DFT results

* AlFe6Mn (space group Cmmm): r2SCAN meta-GGA energy above hull 71 meV/atom, cohesive energy 4.38 eV/atom, states at Fermi level 0.46 per eV per atom, unenhanced Sommerfeld coefficient 8.64 mJ/(mol K²), density 7.24 g/cm³
* Sr4Pd (space group Pm-3m): r2SCAN meta-GGA energy above hull 14 meV/atom, cohesive energy 2.54 eV/atom, states at Fermi level 0.68 per eV per atom, unenhanced Sommerfeld coefficient 8.05 mJ/(mol K²), density 3.33 g/cm³
* Ti2Pd4Au3 (space group C2/m): r2SCAN meta-GGA energy above hull 0.0 meV/atom, cohesive energy 4.52 eV/atom, states at Fermi level 0.53 per eV per atom, unenhanced Sommerfeld coefficient 11.25 mJ/(mol K²), density 13.1 g/cm³, formation energy with spin-orbit coupling -0.536 eV/atom
* Pd4Pt5Ru (space group P4/mmm): r2SCAN meta-GGA energy above hull 10 meV/atom, cohesive energy 5.14 eV/atom, states at Fermi level 1.47 per eV per atom, unenhanced Sommerfeld coefficient 34.7 mJ/(mol K²), density 16.71 g/cm³, formation energy with spin-orbit coupling -0.038 eV/atom
* MnPd7 (space group Cmmm): r2SCAN meta-GGA energy above hull 3 meV/atom, cohesive energy 4.18 eV/atom, states at Fermi level 0.88 per eV per atom, unenhanced Sommerfeld coefficient 16.56 mJ/(mol K²), density 11.12 g/cm³
* Al2BaGe2La (space group P-3m1): r2SCAN meta-GGA energy above hull 24 meV/atom, cohesive energy 4.15 eV/atom, states at Fermi level 0.40 per eV per atom, unenhanced Sommerfeld coefficient 5.70 mJ/(mol K²), density 5.07 g/cm³
* CuPdSb2Sr2 (space group P-6m2): r2SCAN+rVV10 energy above hull 0.0 meV/atom, cohesive energy 3.93 eV/atom, states at Fermi level 0.24 per eV per atom, unenhanced Sommerfeld coefficient 3.36 mJ/(mol K²), density 6.17 g/cm³, formation energy with spin-orbit coupling -0.920 eV/atom
* B35 FeGe: r2SCAN meta-GGA energy above hull 58 meV/atom, cohesive energy 4.26 eV/atom, states at Fermi level 0.64 per eV per atom, unenhanced Sommerfeld coefficient 3.02 mJ/(mol K²), density 7.27 g/cm³; vs measured: FeGe (P213): Sommerfeld coefficient 10.6 mJ/(mol K²) (at low temperatures, from the heat capacity, on single crystals)
* LaPdSnGe (space group Cmcm): r2SCAN meta-GGA energy above hull 17 meV/atom, cohesive energy 4.64 eV/atom, states at Fermi level 0.38 per eV per atom, unenhanced Sommerfeld coefficient 3.56 mJ/(mol K²), density 7.72 g/cm³, formation energy with spin-orbit coupling -0.852 eV/atom
* Nb5Se8Sr (space group C2/m): r2SCAN meta-GGA energy above hull 110 meV/atom, cohesive energy 4.99 eV/atom, states at Fermi level 0.25 per eV per atom, unenhanced Sommerfeld coefficient 8.4 mJ/(mol K²), density 6.68 g/cm³
* Au3LaZn4 (space group P4/mmm): r2SCAN meta-GGA energy above hull 51 meV/atom, cohesive energy 2.96 eV/atom, states at Fermi level 0.45 per eV per atom, unenhanced Sommerfeld coefficient 8.56 mJ/(mol K²), density 10.38 g/cm³, formation energy with spin-orbit coupling -0.473 eV/atom
* AgPd2Zn9 (space group P4/mmm): r2SCAN meta-GGA energy above hull 33 meV/atom, cohesive energy 2.26 eV/atom, states at Fermi level 0.28 per eV per atom, unenhanced Sommerfeld coefficient 8.0 mJ/(mol K²), density 8.88 g/cm³